[r²SCAN with HSE06 band edges] ZrCa2O4 (Pbam, #55), substitutional aluminum on the zirconium site: FWHM at 300 K of the luminescence from electron capture by a centre of charge 0 = 0.76 eV
[hybrid DFT (HSE06)] Ge3O4 (P42/mbc): high-frequency dielectric constant ε∞ = 4.63, RI = 2.15, refractive index anisotropy (Δn) = 0.049, sub-gap reflectivity R = 0.134, electronic polarisability = 11.9 Å³ per formula unit
[DFT (r2SCAN)] Ru6Ta5Hf (Cmmm, #65): L* = 76, redness (a*) = 1, yellowness (b*) = -4, chroma in the CIE L*a*b* colour space = 4
[r²SCAN+rVV10] Cu2BeGeSe4 (Pmn21): magnetic moment = 0.00 Bohr magnetons per atom
[DFT (r2SCAN)] In3Sc4Y2C3 (C2/c, #15): occupied C 2p band centre relative to EF = -1.90 eV
[DFT (r2SCAN)] NbPt3Al2 (P4/mmm): unscreened Drude plasma energy = 5.51 eV, lowest principal unscreened plasma frequency = 5.32 eV, lowest-energy plasmon = 16.91 eV, plasmonic quality factor −ε1/ε2 at 633 nm = 0.05, solar absorptance of an opaque sample = 39 %, T_lum (film thickness 10 nm) = 26 %
[hybrid DFT (HSE06)] rutile-type ruthenium oxide: ΔHf = -1.09 eV per atom [experiment: formation enthalpy -313.5 kJ/mol (298.15 K, solid-electrolyte emf with measured heat capacities)]
[DFT (r2SCAN)] Zn2Co3Ti (Cmmm, #65): bulk elastic modulus = 147 GPa
[DFT (r2SCAN)] WPdB (Cmcm): bulk elastic modulus = 273 GPa
[DFT (r2SCAN)] Ga3Ru2La2 (P-1, #2), ruthenium-99 Mössbauer spectra: Ru Mössbauer shift δ (w.r.t. Ru metal) = -0.27 mm/s, Mössbauer quadrupole coupling of ruthenium = 1.07 mm/s, Vzz at the Ru nucleus = 13.8 ×10²¹ V/m², EFG asymmetry parameter η at the Ru site = 0.59
[hybrid DFT (HSE06)] RhBaAsO6 (P312, #149): cell volume per atom = 14.1 Å³ per atom
[r²SCAN+rVV10 and r²SCAN] Sr2SiSe4 (Ama2, #40): averaged LO-phonon energy ELO = 21 meV
[hybrid DFT (HSE06)] Au2Rb2Se3S (Amm2, #38): cell volume per atom = 29.9 Å³ per atom
[r²SCAN+rVV10 with HSE06 band edges] cinnabar-type mercuric selenide (P3221, #154), mercury-on-selenium antisite: emission linewidth at 300 K for hole capture by the +1 charge state = 0.31 eV
[DFT (r2SCAN)] Y2RhZn3 (Cm): bulk elastic modulus = 88 GPa
[hybrid DFT (HSE06)] InRu2Y3 (P4/mmm, #123), -1% biaxial strain in the (110) plane: lowest Γ-point phonon frequency excluding acoustic modes (imaginary reported as negative) = 68.38 cm⁻¹
[DFT (r2SCAN)] Pd4Sn3Si (Pm): ε2^inter(0.5 eV) = 38, ε2^inter(0.75 eV) = 28, ε2^inter(1 eV) = 31, ε2^inter(1.25 eV) = 28, ε2^inter(1.5 eV) = 25, ε2^inter(2 eV) = 25
[OFR2] W2Ta5 (R-3m, #166), neutral tantalum-on-tungsten antisite, 28-atom cell: DOS near EF (about ±0.4 eV) = 0.999 states/eV per atom
[hybrid DFT (HSE06)] LuK3H2F4 (C2/m, #12): calculated density = 3.169 g/cm³, mean nearest-neighbor separation = 2.293 angstrom, cell parameter a = 11.20 angstrom, b = 6.439 angstrom, c lattice constant = 6.426 angstrom, ∠(a, c) of the conventional cell = 123.1 °
[DFT (r2SCAN)] SrTe3O8 (P42/m, #84): wavenumber of the most intense Raman band = 723 cm⁻¹, percentage of the total Raman spectral area in the strongest line = 33, absolute Raman efficiency of the dominant peak = 780 ×10⁻⁹ per cm per sr, Raman efficiency (total) = 2300 ×10⁻⁹ per cm per sr, average high-frequency dielectric constant ε∞ = 4.71
[DFT (r2SCAN)] BaZnGe (P63/mmc): ΔHf = -0.59 eV per atom
[DFT (LDA)] BiSnO2Br (I4mm, #107): calculated bandgap = 1.31 eV
[r²SCAN+SOC] SnCa3Sr3S8 (R-3m, #166): thermoelectric power of the undoped crystal parallel to the a axis at 900 K = -499 μV K⁻¹, intrinsic Scc(900 K) = -492 μV K⁻¹
[DFT (r2SCAN)] IrOsSc2 (Fm-3m, #225): ε2^inter(0.5 eV) = 4.3, ε2^inter(0.75 eV) = 2.1, ε2^inter(1 eV) = 1.5, ε2^inter(1.25 eV) = 2.7, ε2^inter(1.5 eV) = 14, ε2^inter(2 eV) = 15